Within SevenNet-l3i5 (machine-learned potential), ZrAuGe2 (P4/nmm, tetragonal) is found to have a volume of 18.4 Å³ per atom.

AuSnSb (P3m1, trigonal) (under 1.5 GPa) was studied in r2SCAN+SOC, where its volume equals 24.3 Å³ per atom.

In the lab, unstrained La2Zr2O7 (Fd-3m) shows a volume of 14.35 Å³/atom (diffraction). Within GGA-PBEsol, La2Zr2O7 (C2/m, monoclinic) ((001) biaxial strain, ε = -1.5%) is found to have a volume of 17.7 Å³ per atom.

Within HSE, MgBiS2Br (C2/m) is found to have a volume of 24.1 Å³ per atom.

ZrTi4VN6 (R3) was studied in r²SCAN, where its volume equals 9.8 Å³ per atom.

Within r2SCAN+rVV10, La6Al2O (Fm-3m, cubic) is found to have a volume of 28.2 Å³ per atom.

AlBSF4 (Fmm2, orthorhombic) was studied in r2SCAN+rVV10, where its volume equals 14.4 Å³ per atom.

Within r2SCAN+D3(BJ)-ATM, V2Rh2In (I4/mmm, tetragonal) is found to have a volume of 14.6 Å³ per atom.

Within r²SCAN, Hf2Ta2Pd (I4/mmm, tetragonal) is found to have a volume of 18.6 Å³ per atom.

Within r2SCAN+rVV10, RbK2TlI4 (P2/m, monoclinic) is found to have a volume of 44.2 Å³ per atom.

Within r2SCAN+rVV10, Ba4AuSe3 (Pmmm, orthorhombic) is found to have a volume of 36.2 Å³ per atom.

Nb3Ge5 (Immm, orthorhombic) (treated as non-magnetic) was studied in r²SCAN, where its volume equals 16.7 Å³ per atom.

Within r2SCAN+rVV10, YIrSi (Pnma) is found to have a volume of 17.8 Å³ per atom.

Sr2PdAg (R3m, rhombohedral) was studied in HSE, where its volume equals 35.8 Å³ per atom.

Within r²SCAN, Ru2CoPt4Cu (P4/mmm) (-0.5% biaxial strain in the (001) plane) (remark: doubtful) is found to have a volume of 14.1 Å³ per atom.

Within r2SCAN+rVV10, C7H5FeNO5 (P21/c, monoclinic) is found to have a volume of 9.5 Å³ per atom.

Rb3ZnMn2F9 (P-3m1, trigonal) was studied in r2SCAN+U, where its volume equals 14.8 Å³ per atom.

Within MACE-MPA-0 (machine-learned potential), LaGaN2 (P3121, trigonal) (-1.2% [0001] uniaxial strain) is found to have a volume of 15.4 Å³ per atom.

Within r2SCAN+rVV10, HfSeTe (P3m1, trigonal) is found to have a volume of 28.1 Å³ per atom.

C14H12O5S (P-1, triclinic) was studied in r2SCAN+rVV10, where its volume equals 9.8 Å³ per atom.

Within WC, TiFe2Al (Fm-3m) is found to have a volume of 12.1 Å³ per atom.

Within r2SCAN+rVV10, TlPbGeCl5 (C2/c) is found to have a volume of 31.0 Å³ per atom.

Measurements on Tl2Ba2CaCu2O8 (I4/mmm) find a volume of 14.52 Å³/atom (diffraction). Tl-2212 (Tl2Ba2CaCu2O8) was studied in r²SCAN, where its volume equals 14.8 Å³ per atom.

In experiments on CsO2 (I4/mmm), the volume is 24.55 Å³/atom (diffraction). Within r²SCAN, CsO2 (C2/m, monoclinic) is found to have a volume of 23.5 Å³ per atom.